Simulation summary

Within r²SCAN+D3(BJ)-ATM, VMoSi4 (space group C2/m, monoclinic) is found to have a cell volume per atom of 12.8 Å^3/atom. Within r2SCAN, Ca5V3O13 (space group P63/m, hexagonal) is found to have an effective electron mass in the c direction of 4.2 m_0. MgCrSF5 (space group P-1, triclinic) was studied in r²SCAN+U, where its minimum S–S interatomic distance equals 1.89 Å, its closest Cr–F contact distance equals 1.91 Å and its closest Mg–F contact distance equals 1.94 Å. C9H7BrO2 (space group P1, triclinic) was studied in r²SCAN+rVV10, where its cell volume per atom equals 9.9 Å^3/atom. Measurements on it find a volume of 10.38 Å³/atom (100 K, diffraction). CoRhSi (space group P4/nmm, tetragonal) was studied in r²SCAN with spin–orbit coupling, where its μ_orb of Co (spins ∥ a) equals 0.052 Bohr magnetons. Within r2SCAN, Ti8NbBi2 (space group C2/m, monoclinic) is found to have an EFG Vzz (Nb) of 16.4 ×10²¹ V/m², a (Vxx − Vyy)/Vzz at the Nb site of 0.08, a modulus of the niobium nuclear quadrupole coupling e²Qq/h of 127 MHz, a highest ν_NQR(Nb) of 21.2 MHz, an EFG Vzz (Bi) of 5.56 ×10²¹ V/m² and a (Vxx − Vyy)/Vzz at the Bi site of 0.57. TiPtZn2 (space group F-43m, cubic) was studied in r2SCAN, where its ε″ (interband, 3 eV) equals 17 and its ε″ (interband, 5 eV) equals 15. Hole carriers in scheelite-type neodymium arsenate was studied in r²SCAN with spin–orbit coupling (remark: The holes are so heavy that they may hop rather than move in bands, which the calculation assumes), where its thermoelectric power (TEP) at 300 K with doping of 1e+18 per cubic centimetre equals 772 μV/K, its thermoelectric power (TEP) at 300 K with doping of 1e+19 per cubic centimetre equals 574 μV/K, its thermoelectric power (TEP) at 300 K with doping of 1e+20 per cubic centimetre equals 376 μV/K and its thermoelectric power (TEP) at 300 K with doping of 1e+21 per cubic centimetre equals 189 μV/K. Within r²SCAN+rVV10, Cs3AuGe4 (space group Pmmn) is found to have a cell volume per atom of 35.5 Å^3/atom. Experiment gives it a volume of 35.69 Å³/atom (diffraction). EuAl2Cl8 (space group P2/c, monoclinic) was studied in HSE06, where its high-frequency dielectric constant equals 2.66, its refr. index equals 1.63, its n_max − n_min equals 0.065, its sub-bandgap reflectance equals 0.057 and its electronic polarizability volume equals 25.1 Å³ per formula unit. cubic perovskite rubidium manganese fluoride was studied in r²SCAN, with HSE06's ε∞, where its static dielectric constant equals 8.0. Experiment gives it a static permittivity of 7.1 (single crystal, infrared reflectivity at room temperature). Within r2SCAN, Ag2Zn5 (space group R-3m, rhombohedral) is found to have a closest Ag–Zn contact distance of 2.60 Å and a minimum Zn–Zn interatomic distance of 2.65 Å. C4H4O4N4 (space group Pna21, orthorhombic) was studied in derived from HSE06, and from the study of self-trapping (r²SCAN+rVV10, with the carrier's self-interaction removed), with any spin-orbit correction, where its calculated conduction band minimum relative to the small hole polaron level, with any spin-orbit correction to Eg equals 2.73 eV. Ho5Ir3 (space group P4/ncc) was studied in r2SCAN, where its DOS at EF with SOC equals 0.59 per eV per atom. monoclinic samarium oxymolybdate was studied in r2SCAN, where its C44 equals 53.4 GPa, its C55 equals 65.0 GPa, its C66 equals 39.2 GPa, its C15 equals 15.1 GPa, its C25 equals 5.7 GPa and its C35 equals 10.6 GPa. Within r2SCAN, Ca6AgGa2 (space group P42/mnm, tetragonal) is found to have a bulk modulus K of 31 GPa. P-4m2 Ga2AsP(001) [zincblende (100)]/F-43m AlP(100), coincidence cell 2 was studied in r²SCAN+rVV10, where its d_min across the interface equals 2.36 Å. Within r2SCAN, MnSn2S4 (space group Imma, orthorhombic) is found to have an absolute local spin moment on Mn including SOC of 4.10 Bohr magnetons and a total spin magnetic moment with spin-orbit coupling of 4.18 μB per formula unit. SrTiSi2O7 (space group Cmcm, orthorhombic) was studied in r2SCAN, where its bulk modulus K equals 105 GPa. Within r²SCAN+rVV10 with HSE06 band edges, Ga on the Cd site (GaCd) in AgCd2GaSe4 (space group I-42m, tetragonal) (in the growth limit that most favours this defect) is found to have a defect formation energy at mid-gap of 0.17 eV. Mg3Al2Se6 (space group R3, rhombohedral) was studied in r2SCAN, where its Eg (r2SCAN, no SOC) equals 2.79 eV. ordered In0.8Al0.2N (space group R3m, rhombohedral) was studied in HSE06, where its cell volume per atom equals 14.4 Å^3/atom. Within r2SCAN, La3Ni2IrZn3 (space group P-62m) is found to have an ε′(633 nm) of -6.1 and an optical dielectric constant (imaginary part, 633 nm) of 17. Within r2SCAN, BaS3O9 (space group P21, monoclinic) is found to have a C46 of 2.9 GPa.